When Cu$_3$TaPo$_4$ in P$\bar{4}$3m is calculated with r2SCAN+rVV10, the mean atomic volume is 27.6 Å^3/atom.

We ran r2SCAN-L on zinc-blende CdSe and found that its mean atomic volume is 29.3 Å^3/atom. As measured, CdSe (P63mc) has a volume of 28.05 Å³/atom (diffraction).

When Eu$_2$O$_2$Se in P$\bar{3}$m1 is calculated with SevenNet-l3i5 (machine-learned potential), the mean atomic volume is 19.4 Å^3/atom.

When AgCd$_2$GaSe$_4$ (silver cadmium gallium selenide) in I$\bar{4}$2m is calculated with PET-OMat-S+D3(BJ) (machine-learned potential), the mean atomic volume is 26.7 Å^3/atom.